Calculated properties

La$_{3}$AgIn$_{3}$ (space group C2/m, no. 12) | r²SCAN | energy above hull (E$_{hull}$) 33 meV/atom | cohesive energy of the solid 3.70 eV/atom | total DOS at the Fermi energy 0.61 per eV per atom | bare electronic specific heat coefficient γ 10.08 mJ/(mol K²) | crystallographic density D$_{x}$ 6.79 g cm⁻³
(110)-oriented Y$_{3}$Co$_{2}$Zn surface (space group P4/mmm, no. 123), 7.1 Å film | PBEsol+DMFT | γ$_{el}$ 11.694 mJ/(mol K²)
BaAuSn$_{2}$ (space group Cmcm, no. 63) | r²SCAN | energy above hull (E$_{hull}$) 85 meV/atom | cohesive energy of the solid 3.59 eV/atom | total DOS at the Fermi energy 0.30 per eV per atom | bare electronic specific heat coefficient γ 2.88 mJ/(mol K²) | crystallographic density D$_{x}$ 8.16 g cm⁻³ | energy of formation including the spin-orbit interaction -0.600 eV/atom
Cu$_{2}$ZnSiSe$_{2}$S$_{2}$ (space group Fmm2, no. 42) | r²SCAN | S$_{vib}$ at 50 K 29.6 J/(mol K) | S$_{vib}$ at 100 K 86.4 J/(mol K) | S$_{vib}$ at 200 K 182.4 J/(mol K) | S$_{vib}$ at 298 K 251.2 J/(mol K) | S$_{vib}$ at 600 K 383.2 J/(mol K) | S$_{vib}$ at 1000 K 483.2 J/(mol K)
CrFeB$_{8}$ (space group Pmn2$_{1}$, no. 31), at 8 GPa | PBEsol+DMFT | γ$_{el}$ 4.49 mJ/(mol K²)
Y$_{5}$Au$_{2}$In (space group I4/mcm, no. 140) | r²SCAN | energy above hull (E$_{hull}$) 27 meV/atom | cohesive energy of the solid 4.41 eV/atom | total DOS at the Fermi energy 1.17 per eV per atom | bare electronic specific heat coefficient γ 22.08 mJ/(mol K²) | crystallographic density D$_{x}$ 7.34 g cm⁻³ | energy of formation including the spin-orbit interaction -0.709 eV/atom
PdAu$_{2}$In (space group P4/mmm, no. 123) | PBEsol+DMFT | γ$_{el}$ 3.772 mJ/(mol K²)
Bi2O2Se (space group C2/c) | r2SCAN+rVV10 | S$_{vib}$ at 50 K 33.0 J/(mol K) | S$_{vib}$ at 100 K 75.0 J/(mol K) | S$_{vib}$ at 200 K 136.5 J/(mol K) | S$_{vib}$ at 298 K 180.0 J/(mol K) | S$_{vib}$ at 600 K 262.0 J/(mol K) | S$_{vib}$ at 1000 K 325.0 J/(mol K) [experimental value: Bi2O2Se (I4/mmm): standard entropy = 180 J/(mol K) (at 298 K, from decomposition pressures)]
La$_{9}$In$_{3}$O$_{2}$ (space group P$\bar{3}$m1, no. 164) | r²SCAN | energy above hull (E$_{hull}$) 59 meV/atom | cohesive energy of the solid 4.64 eV/atom | total DOS at the Fermi energy 0.69 per eV per atom | bare electronic specific heat coefficient γ 22.7 mJ/(mol K²) | crystallographic density D$_{x}$ 6.70 g cm⁻³
ordered Mg$_{0.5}$Zn$_{0.5}$Pd$_{3}$ (space group P4/mmm, no. 123) | r²SCAN | energy above hull (E$_{hull}$) 35 meV/atom | cohesive energy of the solid 3.86 eV/atom | total DOS at the Fermi energy 1.00 per eV per atom | bare electronic specific heat coefficient γ 9.44 mJ/(mol K²) | crystallographic density D$_{x}$ 10.18 g cm⁻³
CuMn$_{4}$GaSe$_{8}$ (space group F$\bar{4}$3m, no. 216) | r²SCAN | energy above hull (E$_{hull}$) 20 meV/atom | cohesive energy of the solid 3.56 eV/atom | total DOS at the Fermi energy 0.37 per eV per atom | bare electronic specific heat coefficient γ 12.3 mJ/(mol K²) | crystallographic density D$_{x}$ 5.47 g cm⁻³
Pt$_{5}$IrSe$_{12}$ (space group C2/m, no. 12) | r2SCAN+rVV10 | energy above hull (E$_{hull}$) 14 meV/atom | cohesive energy of the solid 4.35 eV/atom | total DOS at the Fermi energy 0.22 per eV per atom | bare electronic specific heat coefficient γ 9.2 mJ/(mol K²) | crystallographic density D$_{x}$ 9.17 g cm⁻³ | energy of formation including the spin-orbit interaction -0.418 eV/atom